DFT results

r2SCAN+U gives V4O5F7 in P1 an antiferromagnetic transition temperature of 89 K, a molecular-field ordering temperature of 241 K, a Weiss temperature of 151 K, a magnon bandwidth of 229 meV, a maximum magnon velocity v_max of 4.5 km s⁻¹ and a lowest magnon velocity of 2.0 km s⁻¹.
r2SCAN+U predicts that Sr3YCrO6 in R-3c has an antiferromagnetic transition temperature of 7.3 K, a molecular-field ordering temperature of 16 K, a Weiss temperature of -19 K, a magnon bandwidth of 2.8 meV, a maximum magnon velocity v_max of 2.3 km s⁻¹ and a lowest magnon velocity of 0.63 km s⁻¹.
In the lab, Mn2O(BO3) (P21/c) shows a Néel temperature of 26 K (by magnetisation and heat capacity, on a single crystal). r2SCAN+U gives Mn2O(BO3) in P21/c an antiferromagnetic transition temperature of 68 K, a molecular-field ordering temperature of 163 K and a Weiss temperature of 20 K.
DFT (r2SCAN) gives CaRhF6 in C2/m an antiferromagnetic transition temperature of 1.6 K, a molecular-field ordering temperature of 4.7 K and a Weiss temperature of -3.5 K.
DFT (r2SCAN) gives PtRhSnO6 in P4_2nm (remark: Some of its fitted couplings may be false, so none of these values can be relied on) an antiferromagnetic transition temperature of 31 K, a molecular-field ordering temperature of 47 K, a Weiss temperature of 43 K, a magnon bandwidth of 39 meV, a maximum magnon velocity v_max of 4.0 km s⁻¹ and a lowest magnon velocity of 1.5 km s⁻¹.
DFT (r2SCAN) gives AgCrZrS4 in Cm an antiferromagnetic transition temperature of 46 K, a molecular-field ordering temperature of 101 K, a Weiss temperature of 56 K, a magnon bandwidth of 34 meV, a maximum magnon velocity v_max of 3.9 km s⁻¹ and a lowest magnon velocity of 1.0 km s⁻¹.
DFT (r2SCAN) predicts that CdZnMnTe3 in Imm2 has an antiferromagnetic transition temperature of 84 K, a molecular-field ordering temperature of 207 K, a Weiss temperature of -213 K, a magnon bandwidth of 22 meV and a maximum magnon velocity v_max of 10 km s⁻¹.
r2SCAN+U predicts that Ag2MnF8 in C2/m has an antiferromagnetic transition temperature of 33 K, a molecular-field ordering temperature of 75 K, a Weiss temperature of -27 K, a magnon bandwidth of 40 meV, a maximum magnon velocity v_max of 6.7 km s⁻¹ and a lowest magnon velocity of 2.0 km s⁻¹.
r2SCAN+U gives YNiF5 in C2/c an antiferromagnetic transition temperature of 4.5 K, a molecular-field ordering temperature of 31 K, a Weiss temperature of -33 K, a magnon bandwidth of 8.3 meV, a maximum magnon velocity v_max of 4.7 km s⁻¹ and a lowest magnon velocity of 0.08 km s⁻¹.
DFT (r2SCAN) predicts that FeCuAl2 in P4/mmm (remark: The state that began with all its spins parallel has moments of quite other sizes, and lies 88 meV per spin above this order in r2SCAN, which is far less than in the model. So its spins don't follow the model, and none of these values can be relied on) has an antiferromagnetic transition temperature of 665 K, a molecular-field ordering temperature of 1020 K, a Weiss temperature of -1190 K, a magnon bandwidth of 562 meV and a lowest magnon velocity of 140 km s⁻¹.
r2SCAN+U gives CuMg(SeO3)2 in C2/m an antiferromagnetic transition temperature of 10 K, a molecular-field ordering temperature of 53 K, a Weiss temperature of -53 K, a magnon bandwidth of 27 meV and a maximum magnon velocity v_max of 21 km s⁻¹.
r2SCAN+U+rVV10 gives CuHAsO4·H2O in P-1 an antiferromagnetic transition temperature of 5.9 K, a molecular-field ordering temperature of 56 K and a Weiss temperature of -41 K.